Calculated properties

crystal; symmetry; system; method; remark; result; measured
calcium metagermanate perovskite; Pnma, #62; Br interstitial (Br_i); r²SCAN, against HSE06's band edges; -; "donor ionization energy ΔED from the conduction band edge 0.51 eV; defect acceptor level above the valence band edge 3.37 eV; distance of the deepest charge transition level from the closer band edge 1.50 eV"; -
Pb17K14O24 (010) surface; P1, #1; -; r2SCAN; perhaps lowered by a distortion; surface energy γ 0.44 J/m2; -
HoMnO3; Pnma; -; r²SCAN+U; -; electron band mass 1.60 m₀; -
ZnMgSe2; P-4m2, #115; Mg vacancy (V_Mg); r²SCAN+rVV10 with HSE06 band edges; further charges may be stable; "unpaired electron number in the q = +3 state 1; unpaired electron number in the q = +2 state 0.00; unpaired electron number in the q = -1 state 1; unpaired electron number in the q = -2 state 0.00"; -
AlIn3P4; I-42m, #121; -; HSE06; -; "calculated Eg^dir 2.05 eV; calculated Eg^SOC 2.01 eV"; AlIn3P4 (alloy, P63mc): band gap = 2.05 eV (nanostructure, 300 K, cathodoluminescence)
Cu2ZnO4; I41/amd; -; r2SCAN; -; splitting of the top two valence bands 0.00 eV; -
CuMg2P2O8; P-1, #2; temperature: 600 K; r2SCAN; -; "phonon thermal conductivity along the a axis 7.1 W/m·K; LTC along the b-axis 5.9 W/m·K; lattice thermal conductivity along [001] 5.1 W/m·K"; -
RbPb2LaBr8; P2/m; -; r²SCAN+rVV10; -; "average Rb Bader charge 0.84 e; average Pb Bader charge 1.24 e; average La Bader charge 2.03 e; average Br Bader charge -0.67 e"; -
NaCl-type LiI(110) grown on orthorhombic Si2CN4(100); -; -; r²SCAN+rVV10 with HSE06 band edges; -; "valence band discontinuity ΔEv (positive if higher in LiI) 1.18 eV; conduction band discontinuity ΔEc (positive if higher in LiI) 0.37 eV"; -
C6H10O3; P32, #145; -; r²SCAN+rVV10; -; "in-plane electron effective mass m*ab 6.0 m₀; c-axis electron effective mass 3.8 m₀"; -
Kr (krypton); Fm-3m, #225; -; HSE06+BSE; -; "exciton binding energy (lowest direct state) 2.064 eV; energy of the first bright exciton 6.580 eV; n at 589 nm including e–h interaction 1.471"; Kr (solid, Fm-3m): exciton binding energy = 1.5 eV (Frenkel exciton ground state), refractive index = 1.367 (at 589 nm, 67 K)
Ga3Fe14Tb2C2; C2/m, #12; -; r²SCAN+DMFT at 600 K with a fixed double counting; 4f levels left out; "daylight transmittance of a 10 nm film of the metal from dynamical mean-field theory 23 %; energy gap of the paramagnetic phase in the DMFT optical-response calculation 0.0 eV; DMFT optical conductivity integrated up to 0.5 eV, normalized to the band-structure value 90 %; optical absorption coefficient α at λ = 5000 nm (DMFT) 25.5 per μm; reflectivity at 5000 nm (DMFT) 82 %; DMFT solar absorptance of a flat surface 37 %"; -